First-principles data

MgIn₂Se₄ (I4̄) by HSE → calculated band-gap energy 2.3 eV
PdPt₂S₃ (P4₂/mmc) by HSEsol → calculated band-gap energy 1.4 eV
HgZnSSe (R3m) by HSE → calculated band-gap energy 0.8 eV
Ga₃AsO₆ (Pm) by HSE → calculated band-gap energy 4.3 eV
B1 NaI by HSE06@PBE → calculated band-gap energy 4.6 eV; vs experiment: band gap 5.9 eV (at an uncertain temperature)
W₃Nb₂ (I4/mmm) by AM05 → calculated band-gap energy 0.0 eV
BaSbSe₂F (P1̄) by HSE → calculated band-gap energy 1.9 eV
BaCuTeF (P4/nmm) by HSE → calculated band-gap energy 1.9 eV; vs experiment: band gap 2.3 eV
Fe₃NiAs₄ (Pmc2₁) by r²SCAN → calculated band-gap energy 0.0 eV
AuSn₂ (Fm3̄m) by PW91 → calculated band-gap energy 0.0 eV; vs experiment: AuSn2 (Pbca): band gap 0 eV (a metal, no gap)
TiSnC₂ (P4̄m2) by GGA-PBE → calculated band-gap energy 0.7 eV
In₂SiF₆ (Fm3̄m), start: r²SCAN by GW (G0W0 from r²SCAN) → calculated band-gap energy 6.6 eV
K₂BeP₂ (Pnma) by HSE → calculated band-gap energy 2.0 eV
Li₂Mg₄O₅ (P3̄m1) by an optimally tuned hybrid → calculated band-gap energy 8.3 eV
KInCl3F (P-6c2) by r²SCAN → calculated band-gap energy 4.6 eV
RuO2 (P42/mnm), +2.25% uniaxial strain along [110] by GGA-PBE → calculated band-gap energy 0.0 eV; vs experiment: unstrained RuO2 (rutile, P42/mnm): band gap 0 eV (metallic, no gap)